Simulation summary

Task: estimate the a learned potential, harmonic, on a structure that the potential relaxed and DFT didn't result for hexagonal Li6ZnTe4 [No. 186].
Answer: first phononic band gap edge ratio from a machine-learned interatomic potential (upper/lower, 1 when there is no gap) 1.31, zero-point energy from a machine-learned potential 33.0 meV per atom and MLIP vibrational entropy S_vib at 298 K 390 J/(mol K)

Q: What does LDA give for rock salt lead monoselenide (PbSe) [No. 225]?
A: The mean linear thermal expansivity at 300 K is 16.40 ppm/°C, the mean Gruneisen parameter ⟨γ⟩ (300 K) is 1.951, the isobaric heat capacity Cp at T = 300 K is 50.46 J/(mol K) and the S(298.15 K) is 98.52 J/(mol K).
In the lab, it shows a linear thermal expansion coefficient of 19.4 10⁻⁶/K (298 K), a Grüneisen parameter of 2 (powder, 298 K, thermodynamic), a heat capacity of 50 J/(mol K) (rock salt, ceramic, 295 K, PPMS calorimetry) and a standard entropy of 102.5 J/(mol K) (298 K).